Simulation summary

gamma-TeO2 (P212121) / HSE06 hybrid DFT / calculated bandgap: 4.25 eV [observed: TeO2 (P41212): band gap = 3.58 eV (powder, 295 K, diffuse reflectance)]
VMoMnGe (F4̄3m) / r2SCAN meta-GGA (remark: not the ground state; doubtful) / calculated bandgap: 0.00 eV
PrNdCl₃ (C2/m) / HSE06 hybrid DFT (remark: 4f levels left out) / calculated bandgap: 1.02 eV
magnesium gallium selenide (MgGa₂Se₄) (P4̄2m), on the lattice of MgAl2Se4 / r2SCAN meta-GGA / calculated bandgap: 1.75 eV [observed: unstrained MgGa2Se4 (defect chalcopyrite-like, tetragonal, I-4): band gap = 2.96 eV (powder, 300 K, UV-Vis-NIR diffuse reflectance)]
SrBi₄Fe₅O₁₅ (P1) / HSE06 hybrid DFT / calculated bandgap: 1.07 eV
CmS₂ (P2₁/c) / HSE06 hybrid DFT / calculated bandgap: 1.30 eV
Hf2TaV3N6 (R32) / r2SCAN+SOC / calculated bandgap: 0.00 eV
Sr₂SnS₄ (Ama2) / r2SCAN+rVV10 / calculated bandgap: 3.03 eV